Computed values

Ba2Cu(PO4)2 (C2/m) by r²SCAN → ratio of bulk to shear moduli (K/G) 2.51, longitudinal elastic wave velocity (vl) 4.96 km s⁻¹, shear sound velocity 2.53 km s⁻¹, Debye sound velocity vD 2.83 km s⁻¹, Debye characteristic temperature 335 K, κL,min 0.88 W/(m·K)
trirutile Cr2WO6 by r2SCANh → atomic volume 10.3 Å3/atom [observed: volume = 10.35 Å³/atom (diffraction)]
tetragonal Mg30MnNbO32 (#123) by r2SCAN+U → density of states effective mass for electrons 0.31 m_e, electron effective density of states (Nc) at 300 K 4.2e+18 cm⁻³, energy difference from the first conduction band to the next with the same spin 1.01 eV, separation between Ec↑ and Ec↓ 0.02 eV, mdh* 19 m_e, valence-band effective DOS at 300 K 2.1e+21 cm⁻³
monoclinic HgFeBrF4 (#12) by HSE → calculated bandgap energy 3.06 eV
monoclinic Na2Cd3Cl8 (#12) by r2SCAN+rVV10 → effective hole mass along a direction 2° from the a axis 2.0 m_e, hole effective mass along [010] 3.5 m_e, hole effective mass at 2° from the normal to the ab plane 11 m_e
BiInO3 (Pna21), start: r²SCAN by G0W0 from r2SCAN → G0W0-corrected r2SCAN minimum direct band gap 4.64 eV, offset of the smallest direct gap above the band gap in G0W0 starting from r2SCAN 0.13 eV
tetragonal In2SnTe (#122) by r2SCAN+rVV10 → hole effective mass in the ab plane 0.46 m_e, hole effective mass along c 0.50 m_e
trigonal MgZn2N2 (#164), point defect H_i by r2SCAN with HSE06 band edges → (+/0) CTL above the VBM 1.45 eV, (+/0) CTL below the CBM 0.00 eV
4H-SiC, Vac_Si-B_C associate by r²SCAN (remark: B_C–v_Si(0) can rearrange into a lower defect; B_C–v_Si(-1) can rearrange into a lower defect; B_C–v_Si can rearrange into a lower defect) → (0/−) CTL above the VBM 0.70 eV
VClF (C2/m) by HSE → calculated smallest direct gap 4.35 eV
CsAgS (P63/mmc) by r²SCAN → directionally averaged hole effective mass (harmonic mean) 0.270 m_e
Ba3GeO5 (I4/mcm) by r²SCAN → zz component of the Ge electric-field-gradient tensor in its principal axis system -2.49 ×10²¹ V/m², germanium electric field gradient (EFG) asymmetry parameter 0.00, magnitude of e²qQ/h at the Ge site 11.8 MHz, highest Ge NQR frequency 1.97 MHz
tetragonal LaTiSiGe2 (#119) by GGA-PBEsol → lowest zone-center optical phonon frequency (negative if imaginary) 109.0 cm-1
rhombohedral CsNiF3(10-11) (#166), terminated by half a layer of CsF over Cs, from the bulk band edges by r2SCAN+U → E_vac − E_VBM 6.10 eV
cuprite (Cu2O), Na_Cu-N_O associate by HSE (remark: shallow levels aren't counted) → highest stable charge state q_max 0 e, lowest stable charge state -1 e
orthorhombic Mg4Sn3 (#71) by r²SCAN → CIELAB lightness 89, CIELAB a* -3, b* value -4, colour coordinate C* (CIELAB) 5